First-principles data

Q: What does r2SCAN+rVV10 give for ThUO₂N₂ in R3̄m, rhombohedral?
A: The crystallographic density Dx is 10.86 g cm⁻³, the signed distance to the hull of all other phases (positive above) is 116 meV per atom and the cohesive energy is 7.44 eV/atom.

Task: estimate the r2SCAN+rVV10 result for niobium triselenide in Immm, orthorhombic.
Answer: E_f -0.75 eV/atom

Q: What does r2SCAN+rVV10 give for the potassium phosphide K₂P₃ in Fmmm, orthorhombic?
A: The net magnetization is 0.00 μ_B/atom.

Task: estimate the r²SCAN result for the lithium aluminum niobium oxide LiAl₂NbO₆ in R3, rhombohedral.
Answer: crystallographic density Dx 4.37 g cm⁻³, signed distance to the hull of all other phases (positive above) 71 meV per atom and cohesive energy 6.21 eV/atom

Task: estimate the VASP (PBEsol) result for Ge, doped with 10^19.92 cm⁻³ Ga and 10^20 cm⁻³ Sn, grown at 900 °C.
Answer: common logarithm of the number of holes per cubic centimeter 19.92 and acceptor level above the valence band maximum 0.00790 eV

Task: estimate the r²SCAN result for the strontium nickel palladium germanide SrNiPd₄Ge₃ in Cmcm, orthorhombic.
Answer: net magnetization 0.00 μ_B/atom

Q: What does optB88-vdW give for cubic BAs in F-43m (+0.8% biaxial strain in the (111) plane)?
A: The CBM effective mass is 0.31 mₑ.

Q: What does r²SCAN give for the Li-Cu-Sn compound LiCu₂Sn in Pmmn, orthorhombic?
A: The calculated Eg is 0.00 eV.

Q: What does r2SCAN+rVV10 give for the magnesium bismuth telluride Mg₇Bi₄Te in R3̄m, rhombohedral?
A: The crystallographic density Dx is 5.73 g cm⁻³ and the cohesive energy is 2.52 eV/atom.

When Ru (P63/mmc) at ambient pressure is measured, the shear modulus is 176 GPa and the C33 is 624 GPa. When Ru (hcp, P63/mmc) at ambient pressure is measured, the Young's modulus is 414 GPa (293 K, static), the C12 is 187.8 GPa and the C13 is 168.2 GPa (single crystal, 298 K). When Ru (hexagonal, P63/mmc) at ambient pressure is measured, the C11 is 576.3 GPa (single crystal, 293 K, ultrasonic).
Q: What does PET-OMAD-S (machine-learned potential) give for elemental ruthenium (pressurized to 4.5 GPa)?
A: The modulus of rigidity (Hill average) is 200.9 GPa, the E_Hill is 504.6 GPa, the elastic stiffness constant C11 is 612.2 GPa, the elastic stiffness constant C12 is 186.2 GPa, the elastic stiffness constant C13 is 208.8 GPa and the elastic stiffness constant C33 is 670.5 GPa.

Q: What does r2SCAN+rVV10 give for Na4P2Se6 in Cmce?
A: The crystallographic density Dx is 3.40 g cm⁻³, the signed distance to the hull of all other phases (positive above) is -25 meV per atom and the cohesive energy is 3.16 eV/atom.

Q: What does r²SCAN give for KBiP2S6 in P21?
A: The E_f is -0.63 eV/atom.

Q: What does r²SCAN give for the Li-Pd-Cu compound Li₂PdCu in P6̄m2, hexagonal?
A: The crystallographic density Dx is 5.72 g cm⁻³, the signed distance to the hull of all other phases (positive above) is 96 meV per atom, the cohesive energy is 2.95 eV/atom and the total density of states (TDOS) at EF is 0.32 per eV per atom.

Q: What does r²SCAN give for the gold aluminum selenide AuAlSe₂ in P4₂/m, tetragonal?
A: The cell volume per atom is 29.3 Å3/atom.

Q: What does PBE give for TaHf2NbSi4 in Pmmm?
A: The cell volume per atom is 16.7 Å3/atom.

Task: estimate the rev-vdW-DF2 result for Li2MgF4 in C2/m.
Answer: crystallographic density Dx 2.40 g cm⁻³

Q: What does r²SCAN give for Th2Ni3S2 in R-3m?
A: The net magnetization is 0.00 μ_B/atom.

Task: estimate the HSE06 result for the calcium magnesium iron hydride Ca₄Mg₄Fe₃H₂₂ in P4̄3m, cubic.
Answer: calculated Eg 3.82 eV

Q: What does r²SCAN give for 4H-barium rhodate?
A: The max. atomic moment is 0.53 μ_B, the saturation magnetization is 0.17 T, the magnitude of the spin polarisation P at the Fermi energy is 98 % and the energy of the lowest non-ferromagnetic order relative to the ferromagnetic state is 16 meV per magnetic atom.

Q: What does PBEsol give for the copper magnesium gallium sulfide CuMgGa₄S₈ in P1, triclinic (remark: the magnetic order is undecided)?
A: The max. atomic moment is 0.22 μ_B, the saturation magnetization is 0.00 T, the magnitude of the spin polarisation P at the Fermi energy is 0.0 % and the energy of the lowest non-ferromagnetic order relative to the ferromagnetic state is -3 meV per magnetic atom.

Q: What does r2SCAN+rVV10 give for the cesium tantalum sulfide Cs₃TaS₄ in I4̄3m, cubic?
A: The E_f is -1.48 eV/atom.

Q: What does r2SCAN+rVV10 give for the magnesium indium telluride MgIn₂Te₃ in P3m1, trigonal?
A: The crystallographic density Dx is 4.98 g cm⁻³, the signed distance to the hull of all other phases (positive above) is 89 meV per atom and the cohesive energy is 2.98 eV/atom.

Q: What does HSE06 give for caesium silver antimony iodide in P3̄m1, trigonal?
A: The calculated Eg is 2.55 eV.

Q: What does revPBE+D3(BJ) give for Ca₃SSe₂ (112̄0) in P6̄m2, hexagonal (8.2 Å thick film) (remark: doubtful: it includes the strain energy of another functional's geometry)?
A: The surface energy γ is 1.03 J/m².